r2SCAN meta-GGA run on monoclinic Na3Sr2TaO6 [C2/m] finished: Cv(50 K) = 43 J/(mol K), Cv(100 K) = 116 J/(mol K), Cv(200 K) = 210 J/(mol K), Cv(298 K) = 250 J/(mol K), Cv(600 K) = 286 J/(mol K), Cv(1000 K) = 294 J/(mol K)
r2SCAN meta-GGA run on tetragonal TlEuMo2O8 [P4/nnc] finished: Cv(50 K) = 67 J/(mol K), Cv(100 K) = 130 J/(mol K), Cv(200 K) = 197 J/(mol K), Cv(298 K) = 232 J/(mol K), Cv(600 K) = 275 J/(mol K), Cv(1000 K) = 289 J/(mol K)
r2SCAN meta-GGA run on orthorhombic cobalt ditelluride (CoTe2) [Pnnm] finished: Cv(50 K) = 26.1 J/(mol K), Cv(100 K) = 53.4 J/(mol K), Cv(200 K) = 68.4 J/(mol K), Cv(298 K) = 71.7 J/(mol K), Cv(600 K) = 74.1 J/(mol K), Cv(1000 K) = 74.4 J/(mol K) [measured: heat capacity 75.24 J/(mol K) (298.15 K, adiabatic-shield calorimetry)]
r2SCAN meta-GGA run on sillenite Bi12GeO20 finished: Cv(50 K) = 214 J/(mol K), Cv(100 K) = 389 J/(mol K), Cv(200 K) = 591 J/(mol K), Cv(298 K) = 686 J/(mol K), Cv(600 K) = 782 J/(mol K), Cv(1000 K) = 808 J/(mol K)
r²SCAN+rVV10 run on MgSb2Se4 [C2/m] finished: Cv(50 K) = 70.7 J/(mol K), Cv(100 K) = 126.7 J/(mol K), Cv(200 K) = 159.6 J/(mol K), Cv(298 K) = 167.3 J/(mol K), Cv(600 K) = 172.9 J/(mol K), Cv(1000 K) = 173.6 J/(mol K)
r²SCAN+rVV10 run on monoclinic MgBr2·2H2O [C2/m] finished: Cv(50 K) = 44.1 J/(mol K), Cv(100 K) = 84.6 J/(mol K), Cv(200 K) = 126.9 J/(mol K), Cv(298 K) = 148.5 J/(mol K), Cv(600 K) = 172.8 J/(mol K), Cv(1000 K) = 187.2 J/(mol K)
r²SCAN+rVV10 run on rhombohedral K4ZnP2 [R-3m] finished: Cv(50 K) = 77.0 J/(mol K), Cv(100 K) = 129.5 J/(mol K), Cv(200 K) = 158.2 J/(mol K), Cv(298 K) = 166.6 J/(mol K), Cv(600 K) = 172.2 J/(mol K), Cv(1000 K) = 173.6 J/(mol K)
r²SCAN+rVV10 run on KSbSeS [P-1] finished: Cv(50 K) = 41.6 J/(mol K), Cv(100 K) = 71.2 J/(mol K), Cv(200 K) = 90.0 J/(mol K), Cv(298 K) = 95.2 J/(mol K), Cv(600 K) = 98.4 J/(mol K), Cv(1000 K) = 99.2 J/(mol K)